CaNiC2 in Amm2 was studied in DFT-PBEsol, where its lowest zone-center optical phonon frequency (negative if imaginary) equals 212.7 cm^-1, its directionally averaged linear coefficient of thermal expansion (CTE) at room temperature equals 9.905 ppm/K, its mean Gruneisen parameter ⟨γ⟩ (300 K) equals 1.287, its isobaric heat capacity Cp at room temperature equals 75.68 J/(mol K) and its entropy at 298.15 K equals 73.24 J/(mol K).
Within PBEsol+DMFT, a (10-11)-oriented surface of Rh-Co compound RhCo4 in R-3m (8.8 Å film) is found to have a γel of 71.35 mJ/(mol K²).
Within DFT-r2SCAN, iron-cobalt-boron metallic glass (75 at.% Fe, 15 at.% Co and 10 at.% B) (remark: a learned potential made the glass; some cells are partly ordered) is found to have a vibrational entropy at room temperature of 3.28 k_B per atom and a zero point energy EZP of 42.3 meV atom⁻¹.
Within PBEsol+DMFT, hcp Ni is found to have a γel of 26.01 mJ/(mol K²). Experimentally, Ni (Fm-3m) has a Sommerfeld coefficient of 7.28 mJ/(mol K²) (low temperature).
Within PBEsol+DMFT, Heusler ZrPd2Al in Fm-3m is found to have a γel of 6.256 mJ/(mol K²).
the W-Co-Pt-Ni compound WCoPtNi in P-1 was studied in PBEsol+DMFT, where its γel equals 17.464 mJ/(mol K²).
the Fe-Co-Ni compound Fe3Co3Ni2 in Immm was studied in DFT-r2SCAN, where its distance to the convex hull equals 38 meV atom⁻¹, its cohesive energy of the solid equals 4.82 eV/atom, its density of states at the Fermi energy equals 0.43 per eV per atom, its bare electronic specific heat coefficient γ equals 8.16 mJ/(mol K²) and its mass density equals 8.55 g/cc.
the Sr-Sn compound SrSn4 in Imma was studied in DFT-r2SCAN, where its distance to the convex hull equals 90 meV atom⁻¹, its cohesive energy of the solid equals 3.24 eV/atom, its density of states at the Fermi energy equals 0.44 per eV per atom, its bare electronic specific heat coefficient γ equals 5.20 mJ/(mol K²), its mass density equals 6.44 g/cc and its formation energy with SOC equals -0.271 eV/atom. Experimentally, SrSn4 (Cmcm) has a Sommerfeld coefficient of 9.7 mJ/(mol K²) (roughly, from the low-temperature heat capacity, on a single crystal).
Within DFT-r2SCAN, the Mg-Co compound Mg2Co in Fddd is found to have a distance to the convex hull of 86 meV atom⁻¹, a cohesive energy of the solid of 2.63 eV/atom, a density of states at the Fermi energy of 0.30 per eV per atom, a bare electronic specific heat coefficient γ of 2.10 mJ/(mol K²) and a mass density of 3.49 g/cc.
Within PBEsol+DMFT, CaTiPt2Ga in I-4m2 is found to have a γel of 11.935 mJ/(mol K²).
Within DFT-r2SCAN, the La-Co-In-Sn compound La3CoIn3Sn2 in P-62m is found to have a distance to the convex hull of 51 meV atom⁻¹, a cohesive energy of the solid of 4.01 eV/atom, a density of states at the Fermi energy of 0.33 per eV per atom, a bare electronic specific heat coefficient γ of 6.93 mJ/(mol K²), a mass density of 7.30 g/cc and a formation energy with SOC of -0.653 eV/atom.
Within DFT-r2SCAN, magnesium palladium silicide (Mg8Pd2Si) in C2/m is found to have a distance to the convex hull of 53 meV atom⁻¹, a cohesive energy of the solid of 2.72 eV/atom, a density of states at the Fermi energy of 0.32 per eV per atom, a bare electronic specific heat coefficient γ of 8.2 mJ/(mol K²) and a mass density of 3.43 g/cc.
the Nb-Co compound NbCo3 in R-3m was studied in PBEsol+DMFT, where its γel equals 11.532 mJ/(mol K²).
the Ta-Ni-Au compound TaNi4Au in F-43m was studied in DFT-r2SCAN, where its distance to the convex hull equals 0.0 meV atom⁻¹, its cohesive energy of the solid equals 5.24 eV/atom, its density of states at the Fermi energy equals 0.66 per eV per atom, its bare electronic specific heat coefficient γ equals 9.42 mJ/(mol K²), its mass density equals 13.72 g/cc and its formation energy with SOC equals -0.247 eV/atom.
the Mg-Pd-Cu compound Mg3Pd2Cu in P4/mmm was studied in DFT-r2SCAN, where its distance to the convex hull equals 25 meV atom⁻¹, its cohesive energy of the solid equals 3.37 eV/atom, its density of states at the Fermi energy equals 0.34 per eV per atom, its bare electronic specific heat coefficient γ equals 4.86 mJ/(mol K²) and its mass density equals 6.22 g/cc.
A freestanding sheet of cobalt oxide (CoO2) in R-3m (2 layers) was studied in PBEsol+DMFT, where its γel equals 23.748 mJ/(mol K²).
the Pt-Ni compound Pt7Ni5 in Pmm2 was studied in PBEsol+DMFT, where its γel equals 93.11 mJ/(mol K²).
Within DFT-r2SCAN, NbMoNi6 in Pmm2 is found to have a distance to the convex hull of 0.0 meV atom⁻¹, a cohesive energy of the solid of 5.17 eV/atom, a density of states at the Fermi energy of 0.67 per eV per atom, a bare electronic specific heat coefficient γ of 12.64 mJ/(mol K²) and a mass density of 9.53 g/cc.
Within DFT-r2SCAN, MgIn19 in P4/mmm is found to have a cohesive energy of the solid of 2.38 eV/atom, a density of states at the Fermi energy of 0.41 per eV per atom, a bare electronic specific heat coefficient γ of 19.4 mJ/(mol K²) and a mass density of 7.07 g/cc.
Ni5AlSe2 in I4/mmm was studied in PBEsol+DMFT, where its γel equals 14.168 mJ/(mol K²).
the Y-Pt-Al compound Y6Pt13Al4 in Im-3m was studied in DFT-r2SCAN, where its distance to the convex hull equals 0.0 meV atom⁻¹, its cohesive energy of the solid equals 6.19 eV/atom, its density of states at the Fermi energy equals 0.27 per eV per atom, its bare electronic specific heat coefficient γ equals 14.5 mJ/(mol K²), its mass density equals 12.36 g/cc and its formation energy with SOC equals -1.256 eV/atom.
Within PBEsol+DMFT, a (100)-oriented surface of cobalt boride (Co2B) in I4/mcm (4.9 Å film) is found to have a γel of 53.04 mJ/(mol K²).
Within DFT-r2SCAN, the Sc-Pt-In compound Sc4Pt3In in P4/mmm is found to have a distance to the convex hull of 66 meV atom⁻¹, a cohesive energy of the solid of 5.53 eV/atom, a density of states at the Fermi energy of 0.52 per eV per atom, a bare electronic specific heat coefficient γ of 9.76 mJ/(mol K²), a mass density of 9.75 g/cc and a formation energy with SOC of -1.065 eV/atom.
strontium calcium zinc germanide (SrCaZnGe) in F-43m was studied in DFT-r2SCAN, where its distance to the convex hull equals 136 meV atom⁻¹, its cohesive energy of the solid equals 2.77 eV/atom, its density of states at the Fermi energy equals 0.07 per eV per atom, its bare electronic specific heat coefficient γ equals 0.64 mJ/(mol K²) and its mass density equals 4.22 g/cc.
Within DFT-r2SCAN, the Sr-Mg-Al compound Sr2Mg6Al3 in P-62m is found to have a distance to the convex hull of 101 meV atom⁻¹, a cohesive energy of the solid of 2.28 eV/atom, a density of states at the Fermi energy of 0.57 per eV per atom, a bare electronic specific heat coefficient γ of 14.9 mJ/(mol K²) and a mass density of 2.24 g/cc.
Mo6GaGe in Pm-3 was studied in DFT-PBEsol, where its directionally averaged linear coefficient of thermal expansion (CTE) at room temperature equals 6.244 ppm/K, its mean Gruneisen parameter ⟨γ⟩ (300 K) equals 1.818, its isobaric heat capacity Cp at room temperature equals 188.80 J/(mol K) and its entropy at 298.15 K equals 225.92 J/(mol K).
barium strontium silver arsenide (BaSrAg2As2) in P-3m1 was studied in DFT-r2SCAN, where its entropy at 298.15 K equals 261.90 J/(mol K).
Within r2SCAN+rVV10, Ge2AsTe6 in C2/c is found to have a distance to the convex hull of 96 meV atom⁻¹, a cohesive energy of the solid of 2.85 eV/atom, a density of states at the Fermi energy of 0.42 per eV per atom, a bare electronic specific heat coefficient γ of 9.00 mJ/(mol K²), a mass density of 6.40 g/cc and a formation energy with SOC of 0.059 eV/atom.
CeCoAl in C2/m was studied in DFT-r2SCAN, where its distance to the convex hull equals 0.0 meV atom⁻¹, its cohesive energy of the solid equals 4.56 eV/atom, its density of states at the Fermi energy equals 0.71 per eV per atom, its bare electronic specific heat coefficient γ equals 4.98 mJ/(mol K²) and its mass density equals 6.79 g/cc.
Zr5Cu4Zn in P4/mmm was studied in DFT-r2SCAN, where its distance to the convex hull equals 44 meV atom⁻¹, its cohesive energy of the solid equals 4.70 eV/atom, its density of states at the Fermi energy equals 0.60 per eV per atom, its bare electronic specific heat coefficient γ equals 14.1 mJ/(mol K²) and its mass density equals 7.34 g/cc.
the Zr-Zn-Al compound Zr3ZnAl in Cmcm was studied in DFT-r2SCAN, where its distance to the convex hull equals 78 meV atom⁻¹, its cohesive energy of the solid equals 4.72 eV/atom, its density of states at the Fermi energy equals 0.61 per eV per atom, its bare electronic specific heat coefficient γ equals 7.15 mJ/(mol K²) and its mass density equals 6.07 g/cc.
Y2Al2GeSi in Amm2 was studied in DFT-r2SCAN, where its distance to the convex hull equals 0.0 meV atom⁻¹, its cohesive energy of the solid equals 4.69 eV/atom, its density of states at the Fermi energy equals 0.27 per eV per atom, its bare electronic specific heat coefficient γ equals 3.84 mJ/(mol K²) and its mass density equals 4.62 g/cc.